Calculated properties

We ran r2SCAN meta-GGA on cubic AgCu6O8 (No. 225) and found that its formation energy from the elements is -0.6 eV atom⁻¹. When Pd4AuSb (C2/m) is calculated with r2SCAN meta-GGA, the formation energy from the elements is -0.3 eV atom⁻¹. When Dy2Co3Ga9 (Cmcm) is calculated with r2SCAN meta-GGA, the formation energy from the elements is -0.5 eV atom⁻¹. When tetragonal Mg3AgCu2 (No. 123) is calculated with optB88-vdW, the formation energy from the elements is -0.2 eV atom⁻¹. We ran r2SCAN+rVV10 on rhombohedral Rb4Y3HfS8 (No. 166) and found that its formation energy from the elements is -2.0 eV atom⁻¹. We ran r2SCAN+rVV10 on monoclinic Co3Pt2Cu7 (No. 10) (remark: doubtful: it includes the strain energy of another functional's geometry) and found that its formation energy from the elements is 0.0 eV atom⁻¹. We ran r2SCAN meta-GGA on Zr4CSb2P (P-3m1) and found that its formation energy from the elements is -1.0 eV atom⁻¹. We ran r2SCAN meta-GGA on tetragonal Yb4Si2O7S3 (No. 141) and found that its formation energy from the elements is -2.9 eV atom⁻¹. We ran DFT-LDA on orthorhombic NiCu3 (No. 59) (remark: doubtful: it includes the strain energy of another functional's geometry) and found that its formation energy from the elements is 0.0 eV atom⁻¹. When cubic ScCuAuZn (No. 216) is calculated with r2SCAN meta-GGA, the formation energy from the elements is -0.4 eV atom⁻¹. When tetragonal CeScSi (No. 139) is calculated with r2SCAN meta-GGA, the formation energy from the elements is -0.7 eV atom⁻¹. We ran r2SCAN meta-GGA on cubic V2W (No. 227) and found that its formation energy from the elements is -0.1 eV atom⁻¹. We ran DFT-LDA on monoclinic HfPtSe2Te2 (No. 8) (remark: doubtful: it includes the strain energy of another functional's geometry) and found that its formation energy from the elements is -0.7 eV atom⁻¹. When orthorhombic KAu (No. 63) is calculated with SCAN (remark: doubtful: it includes the strain energy of another functional's geometry), the formation energy from the elements is -0.4 eV atom⁻¹. When UN (Fm-3m) is measured, the formation enthalpy is -290.8 kJ/mol (298.15 K, National Bureau of Standards selected thermochemical value). We ran revPBE+D3 on rock-salt UN and found that its formation energy from the elements is -1.3 eV atom⁻¹. We ran mBEEF on orthorhombic SnIn2GeP4 (No. 42) (remark: doubtful: it includes the strain energy of another functional's geometry) and found that its formation energy from the elements is 0.0 eV atom⁻¹. We ran r2SCAN meta-GGA on Ag2InSn (P4/mmm) and found that its formation energy from the elements is 0.1 eV atom⁻¹. When orthorhombic VPdAu (No. 47) (superlattice with 1/1 periodicity) is calculated with rMS-RPBEl, the formation energy from the elements is -0.2 eV atom⁻¹. When monoclinic Fe3PdSb8 (No. 10) is calculated with r2SCAN meta-GGA, the formation energy from the elements is 0.0 eV atom⁻¹. When tetragonal TaV5Sn2 (No. 115) is calculated with r2SCAN meta-GGA, the formation energy from the elements is -0.1 eV atom⁻¹. We ran r2SCAN meta-GGA on tetragonal WFe2Pt (No. 119) and found that its formation energy from the elements is 0.0 eV atom⁻¹. When Zr3Ga (Pm-3m) is calculated with r2SCAN meta-GGA, the formation energy from the elements is -0.4 eV atom⁻¹. We ran DFT (PBEsol) on InCrO3 (Pnma) (remark: not the ground state) and found that its formation energy from the elements is -1.8 eV atom⁻¹. We ran r2SCAN meta-GGA on EuPt2InSi (P4/nmm) and found that its formation energy from the elements is -1.0 eV atom⁻¹. When rhombohedral K4Tm3ScSe8 (No. 166) is calculated with r2SCAN+rVV10, the formation energy from the elements is -2.0 eV atom⁻¹. When Sr2PtZn (Amm2) is calculated with DFT (PBEsol), the formation energy from the elements is -0.5 eV atom⁻¹. We ran RPA@r2SCAN on trigonal YHf2C3 (No. 164) and found that its formation energy from the elements is -0.7 eV atom⁻¹. When orthorhombic SrInAs (No. 62) is calculated with r2SCAN+rVV10, the formation energy from the elements is -0.9 eV atom⁻¹. We ran r2SCAN meta-GGA on Y4Pd2InGe4 (C2/m) and found that its formation energy from the elements is -1.0 eV atom⁻¹. When monoclinic SrAs3 (No. 12) is calculated with r2SCAN+rVV10+SOC (remark: doubtful: it includes the strain energy of another functional's geometry), the formation energy from the elements is -0.7 eV atom⁻¹. We ran r2SCAN meta-GGA on CuIrAl10 (Pmmm) (2 + 2 superlattice) and found that its formation energy from the elements is -0.2 eV atom⁻¹. We ran r2SCAN meta-GGA on monoclinic Mo2SbS2 (No. 11) and found that its formation energy from the elements is -0.6 eV atom⁻¹.